| Compound | Space group | System | experiment | Theory | Remark | Result |
|---|---|---|---|---|---|---|
| YTaIr$_{2}$Sb$_{2}$ | Pmn2$_{1}$ | (100) surface | - | r²SCAN | - | E$_{surf}$ 1.60 J/m^2 |
| half-Heusler TiCoSb | F-43m | +0.75% (001) biaxial strain | - | GGA-PBEsol | - | density 7.633 g cm⁻³; avg. NN distance r$_{NN}$ 2.528 Å; minimum distance from Ti to its nearest neighbors 2.528 Å; distance from titanium to the furthest atom in its first coordination sphere 2.528 Å; out-of-plane strain normal to (001) -0.474 % |
| LiMnO(PO$_{4}$) | P-1 | - | - | r²SCAN+U | - | c$_{V}$(298 K) 0.758 kJ/(kg K) |
| La$_{2}$ScRhO$_{6}$ | P2$_{1}$/c | - | - | HSE06 | - | calculated min. direct gap 3.70 eV; calculated band gap with SOC 3.55 eV |
| Zr$_{2}$Ni$_{2}$Sn | P4$_{2}$/mnm | (100) surface, 14.0 Å thin film | - | r²SCAN | - | mean density of states in a window of roughly ±0.2 eV centred on E$_{F}$ 0.642 states/eV per atom |
| AlGeTe$_{3}$ | P-31m | - | - | r²SCAN with spin–orbit coupling | The undoped crystal's own electrons and holes change the coefficient by 10 μV/K or more up to 10¹⁸ per cm³ at 900 K, and the second set's often at heavier doping and lower temperature too. Those values hang on the gap, and on giving electrons and holes the same relaxation time. r2SCAN usually makes a gap too narrow. HSE06 gives these bands a gap of 1.39 eV | undoped conductivity σ divided by scattering time τ at 600 K 0.00011 ×10¹⁸ per Ω m s; undoped conductivity σ divided by scattering time τ at 900 K 0.010 ×10¹⁸ per Ω m s |
| defect chalcopyrite ZnAl$_{2}$Se$_{4}$ | - | temperature: 600 K | - | r²SCAN | - | lattice thermal conductivity κ$_{L}$ in the a direction 4.1 W/m-K; κ$_{L}$ along b 4.1 W/m-K; κ$_{L}$ along c 5.0 W/m-K |
| Y$_{3}$PdCu$_{2}$ | P4/mmm | - | - | r²SCAN | - | mean density of states in a window of roughly ±0.4 eV centred on E$_{F}$ 0.664 states/eV per atom |
| Ba$_{3}$CaTa$_{4}$Ir$_{4}$ | I4mm | - | - | SG4 | - | formation energy -0.23 eV per atom |
| C$_{10}$H$_{6}$Te$_{2}$ | P-1 | - | volume = 13.11 Å³/atom (298 K, diffraction) | r²SCAN+D3(BJ)-ATM | - | average volume per atom 12.8 Å^3/atom |
| FeNi6Cu | P4/mmm | - | - | r²SCAN | - | saturation magnetization 0.92 T; spin polarization ratio at the Fermi level -60 % |
| SiO$_{2}$/HfO$_{2}$ (amorphous, oxide dipole layer with Ho/Sc = 50/50) | - | - | - | r²SCAN | a learned potential made the glass | shift in threshold voltage -0.095 V; additional thickness 2.26 Å; energy per cation relative to the crystalline oxide 0.073 eV |